Simulation summary

Formula; Space group; Case; Theory; Remark; Calculated band-gap energy [eV]; lab value
CaCr2O5Sr2; Immm; -; r2SCAN; -; 0.8; -
H9ReSr; P6_3/mmc; -; HSE06@PBE; -; 4.8; -
cubic rubidium calcium trichloride; -; -; HSE06; -; 6.4; -
cotunnite-type zirconium oxide; -; -; r2SCAN; -; 3.5; ZrO2 (phase not stated): band gap 5.7 eV (approximate)
Ba6SnN2Te; P-6m2; -; HSE06; -; 0.7; -
vacancy-ordered double perovskite rubidium hexachlorostannate(IV); Fm-3m; at p = 1 GPa; PBEsol+D3(BJ); -; 2.3; Rb2SnCl6 (Fm-3m) at ambient pressure: optical gap 4.42 eV (powder, diffuse reflectance)
MgCdCu2O4; P4mm; -; LAK; -; 0.0; -
CaNb2O6; Pbcn; +0.75% biaxial strain in the (001) plane; PBE0@PBE; doubtful: the step to a band edge, which was taken from another method's bands, may not hold here; 6.5; -